How well do first-principles methods describe SrPd2As2 (I4/mmm)?

Superconducting temperature. Calculations give 1.5 K with r2SCAN, 1.6 K with isotropic Eliashberg theory in PBEsol, 1.7 K with r2SCAN, by McMillan's formula, 1.8 K with r2SCAN, by Allen and Dynes formula and 2 K with anisotropic Eliashberg theory in PBEsol. In the lab it is 0.92 K (ThCr2Si2 type, collapsed tetragonal).

Band gap. Calculations give 0.00 eV with PBEsol+DMFT, 0.00 eV with optB88-vdW, 0.00 eV with LDA, 0.00 eV with r2SCAN, 0.00 eV with revPBE, 0.00 eV with AM05, 0.00 eV with HSE06 with spin-orbit coupling, 0.00 eV with SCAN, 0.00 eV with LAK, 0.00 eV with PBE, 0.00 eV with revTPSS, 0.00 eV with HSE06, 0.00 eV with RPBE and 0.00 eV with PBEsol. Measurements give 0 eV (a metal, no gap).

Heat capacity at 300 K. Calculations give 126.3 J/(K mol SrPd2As2) with PBEsol, 127.2 J/(K mol SrPd2As2) with r2SCAN and 125.1 J/(K mol SrPd2As2) with PET-OMAD-S (machine-learned potential). Measurements give 124 J/(mol K) (heat capacity, 300 K, relaxation calorimetry).